Computed values

We ran DFT-r2SCAN on tetragonal ScPt₉Sb₂ [P4/mmm, tetragonal] and found that its electrons per atom (filled shells, Sb 5p) is 3.0 and its band centre from the Fermi level (filled shells, Sb 5p) is -6.21 eV.
We ran DFT-HSE06 on a N_Se center in cubic ordered Mg₀.₂₅Zn₀.₇₅Se [P4̄3m, cubic] (remark: further charges may be stable) and found that its transition level above valence band (+3/+1) is 0.05 eV, its transition level below conduction band (+3/+1) is 2.58 eV, its transition level above valence band (+1/-1) is 0.19 eV and its transition level below conduction band (+1/-1) is 2.44 eV.
When trigonal ordered Hf₀.₅Ti₁.₅SnC [P3m1, trigonal] is calculated with DFT-r2SCAN, the absorption of a small sphere in water (400 to 700 nm) is 13 μm²/μm³ and the absorption of a small sphere in water (700 to 1350 nm) is 6.7 μm²/μm³.
We ran r2SCAN+rVV10 on tetragonal Fr₂US₄ [I4/mmm, tetragonal] and found that its hole mass (in the ab plane) is 1.1 m_e and its hole mass (along c) is 10 m_e.
When orthorhombic TlCuSe₄ [P2₁2₁2₁, orthorhombic] is calculated with r2SCAN+rVV10, the bulk modulus is 28 GPa.
We ran DFT-r2SCAN on orthorhombic Li₈Nd₇Ge₁₀ [Cmmm, orthorhombic] and found that its interband ε2 (0.5 eV) is 42, its interband ε2 (0.75 eV) is 21, its interband ε2 (1 eV) is 17, its interband ε2 (1.25 eV) is 15, its interband ε2 (1.5 eV) is 15 and its interband ε2 (2 eV) is 17.
When an Ag_Ga center in tetragonal silver gallium telluride (AgGaTe₂) [I4̄2d, tetragonal] (in the growth regime where the defect forms most readily) is calculated with r2SCAN+rVV10 with HSE06 band edges, the formation energy with Fermi level at valence band top (charge 0) is 1.38 eV, the formation energy with Fermi level at valence band top (charge -1) is 1.46 eV and the formation energy with Fermi level at valence band top (charge -2) is 1.84 eV.
When HfO2 (P21/c) is measured, the volume is 11.53 Å³/atom (diffraction). When orthorhombic hafnia (HfO₂) [P2₁2₁2, orthorhombic] is calculated with DFT-r2SCAN, the volume is 11 Å³ per atom.
When a (0 0 1)-oriented surface of gamma-barium metaphosphate (O-terminated, with P beneath, from the bulk band edges) is calculated with DFT-HSE06, the surface electron affinity is 2.2 eV.
When ZrTi4C5 [R-3m] is calculated with DFT-r2SCAN, the density is 5.30 g/cm³, the energy above competing phases is 47 meV/atom, the cohesive energy is 7.19 eV/atom and the states at Fermi level is 0.13 per eV per atom.
We ran r2SCAN with HSE06 band edges on interstitial O in WMoO6 [Amm2] (in the growth that favours it most) and found that its formation energy with Fermi level at valence band top (charge +4) is -1.64 eV, its formation energy with Fermi level at valence band top (charge +3) is -1.37 eV, its formation energy with Fermi level at valence band top (charge +1) is 1.25 eV, its formation energy with Fermi level at valence band top (charge 0) is 2.57 eV and its formation energy with Fermi level at valence band top (charge -2) is 6.59 eV.
When Sc8CoNi2 [C2/m] is calculated with DFT-r2SCAN, the volume is 19 Å³ per atom.